First-principles data

HSE06 predicts that orthorhombic SrGa₂S₄ (Cccm) has a theoretical smallest valence-to-conduction band separation at the same k-point of 3.94 eV.
r2SCAN gives monoclinic Dy₂CoMnO₆ (P2₁/m) (remark: 4f levels left out) a theoretical smallest valence-to-conduction band separation at the same k-point of 0.18 eV.
HSE06 predicts that NaClO2 (C2/c) has a theoretical smallest valence-to-conduction band separation at the same k-point of 4.25 eV.
HSE06 gives NH₄Br phase III a theoretical smallest valence-to-conduction band separation at the same k-point of 5.57 eV.
PBE predicts that orthorhombic LiBeF₃ (P2₁2₁2₁) has a theoretical smallest valence-to-conduction band separation at the same k-point of 7.56 eV.
HSE06 gives tetragonal PrBi₂O₄Cl (P4/mmm) (remark: 4f levels left out) a theoretical smallest valence-to-conduction band separation at the same k-point of 2.65 eV.
HSE06 gives monoclinic Sr₂CaTeO₆ (P2₁/c) a theoretical smallest valence-to-conduction band separation at the same k-point of 5.48 eV.
HSE06 gives BaSiF6 (R-3m) a theoretical smallest valence-to-conduction band separation at the same k-point of 10.17 eV.
PBE predicts that LiSr2TcO6 (I4/m) has a theoretical smallest valence-to-conduction band separation at the same k-point of 1.19 eV.
PBEsol gives CaGeN2 (Pna21) a theoretical smallest valence-to-conduction band separation at the same k-point of 2.96 eV.
HSE06 gives orthorhombic HgIBr (Cmc2₁) a theoretical smallest valence-to-conduction band separation at the same k-point of 2.90 eV. In experiments on HgIBr (alloy, Cmc21), the band gap is 2.7 eV (approximate absorption edge from UV-vis diffuse reflectance).
HSE06 predicts that Na3Li4Mg3Cl13 (P63) has a theoretical smallest valence-to-conduction band separation at the same k-point of 6.26 eV.